Calculations on orthorhombic LaPd5P2 (lanthanum palladium phosphide) (Immm, no. 71) with r2SCAN yield an energy above hull (E_hull) of 38 meV atom⁻¹, an atomisation energy per atom of 4.73 eV/atom, a density of states at the Fermi level of 0.48 per eV per atom, a band-structure Sommerfeld coefficient γ_band of 9.04 mJ/(mol K²) and a D_calc of 8.99 g/cm3.
Calculations on rhombohedral Li2CaCu2As2 (lithium calcium copper arsenide) (R-3m, no. 166) with r2SCAN yield an energy above hull (E_hull) of 0.0 meV atom⁻¹, an atomisation energy per atom of 3.43 eV/atom, a density of states at the Fermi level of 0.12 per eV per atom, a band-structure Sommerfeld coefficient γ_band of 1.96 mJ/(mol K²) and a D_calc of 4.67 g/cm3.
Calculations on hexagonal FeMg2Al3Ga3 intermetallic (P-62m, no. 189) with PBEsol+DMFT yield an electronic specific heat coefficient Cel/T of 12.600 mJ/(mol K²).
With a learned potential, harmonic, at constant volume, without any electrons' part, on a structure that the potential relaxed and DFT didn't, we obtain for Zr5AlSi2N (C2/c) a lattice specific heat Cv at 298 K (harmonic phonons, ML potential) of 197.1 J/(mol K).
Calculations on cubic Mo2Cu3Ga8 intermetallic (I-43d, no. 220) with r2SCAN yield an energy above hull (E_hull) of 0.0 meV atom⁻¹, an atomisation energy per atom of 3.71 eV/atom, a density of states at the Fermi level of 0.27 per eV per atom, a band-structure Sommerfeld coefficient γ_band of 8.2 mJ/(mol K²) and a D_calc of 7.41 g/cm3.
Calculations on rhombohedral Be5Se4S (R3m, no. 160) with r2SCAN+rVV10, harmonic yield a zero-point energy EZP from r2SCAN phonons of 64.0 meV atom⁻¹ and a r2SCAN vibrational entropy at 298 K of 202 J/(mol K).
With r2SCAN, we obtain for tetragonal YAuGa3 intermetallic (I4mm, no. 107) an energy above hull (E_hull) of 0.0 meV atom⁻¹, an atomisation energy per atom of 3.83 eV/atom, a density of states at the Fermi level of 0.17 per eV per atom, a band-structure Sommerfeld coefficient γ_band of 2.05 mJ/(mol K²), a D_calc of 8.60 g/cm3 and an E_form (SOC) of -0.631 eV/atom.
With r2SCAN, we obtain for NiSb2 with 2 of 8 Ni atoms replaced by Cu and 3 of 16 Sb atoms by Bi (remark: it fails the test of stability) a volumetric change from elements to compound of -12.5 %, a heat of formation of -0.0890 eV/atom and an energy relative to the lowest-energy decomposition products of 0.057 eV/atom.
With PBEsol+DMFT, we obtain for ZrWMo2 (Fm-3m) an electronic specific heat coefficient Cel/T of 6.816 mJ/(mol K²).
Calculations on monoclinic Y3W2SbO12 (P2, no. 3) with r2SCAN, harmonic, at constant volume yield a molar heat capacity at constant volume at 298 K (harmonic, r²SCAN) of 346 J/(mol K).
With r2SCAN+U, we obtain for orthorhombic Ba4Y2Cu5FeO14 (Cmmm, no. 65) an energy above hull (E_hull) of 31 meV atom⁻¹, a density of states at the Fermi level of 0.17 per eV per atom, a band-structure Sommerfeld coefficient γ_band of 10.4 mJ/(mol K²) and a D_calc of 6.31 g/cm3.
With r2SCAN, we obtain for trigonal Nb3V8Au intermetallic (P3m1, no. 156) an energy above hull (E_hull) of 73 meV atom⁻¹, an atomisation energy per atom of 5.02 eV/atom, a density of states at the Fermi level of 1.01 per eV per atom, a band-structure Sommerfeld coefficient γ_band of 28.6 mJ/(mol K²), a D_calc of 8.18 g/cm3 and an E_form (SOC) of -0.021 eV/atom.
Measurements on TaP (I41md) find a highest zone-centre phonon of 411 cm⁻¹ (single crystal, Raman at room temperature). Calculations on tetragonal tantalum phosphide (TaP) (I41md, no. 109) with r2SCAN, harmonic yield a r2SCAN vibrational entropy at 298 K of 48.8 J/(mol K), a r2SCAN maximum zone-center phonon frequency without the nonanalytic correction of 412 cm⁻¹, a softest unstable phonon frequency calculated with the r2SCAN functional (negative, or 0 if there is none) of 0 cm⁻¹, a r2SCAN-calculated lowest optical vibrational frequency at Γ (minus sign for imaginary modes) of 143 cm⁻¹, a mean vibrational frequency from the r²SCAN functional of 258 cm⁻¹ and a zero-point energy EZP from r2SCAN phonons of 47.9 meV atom⁻¹.
With PBEsol+DMFT, we obtain for orthorhombic TaVN2 (tantalum vanadium nitride) (Pmm2, no. 25) an electronic specific heat coefficient Cel/T of 0.692 mJ/(mol K²).
Calculations on tetragonal CaZn11 intermetallic (I41/amd, no. 141) with r2SCAN yield an energy above hull (E_hull) of 3 meV atom⁻¹, an atomisation energy per atom of 1.72 eV/atom, a density of states at the Fermi level of 0.17 per eV per atom, a band-structure Sommerfeld coefficient γ_band of 4.8 mJ/(mol K²) and a D_calc of 6.78 g/cm3.
With r2SCAN, we obtain for monoclinic LaCoC2 (lanthanum cobalt carbide) (Cc, no. 9) an energy above hull (E_hull) of 0.0 meV atom⁻¹, an atomisation energy per atom of 6.28 eV/atom, a density of states at the Fermi level of 0.08 per eV per atom, a band-structure Sommerfeld coefficient γ_band of 0.80 mJ/(mol K²) and a D_calc of 6.82 g/cm3.